The electron affinity of chlorine is 3.61 eV. What is the electron affinity of argon? It is zero or negative, since the atom doesn't bind an extra electron. The element potassium has an electron affinity of 0.50 eV. Calcium's electron affinity is 0.025 eV. The electron affinity of the scandium atom is 0.18 eV. What is the electron affinity of titanium? It is 0.076 eV. What is the electron affinity of vanadium? It is 0.53 eV. Chromium's electron affinity is 0.68 eV. The electron affinity of manganese is not positive, as its atom forms no stable anion. The element iron has an electron affinity of 0.15 eV.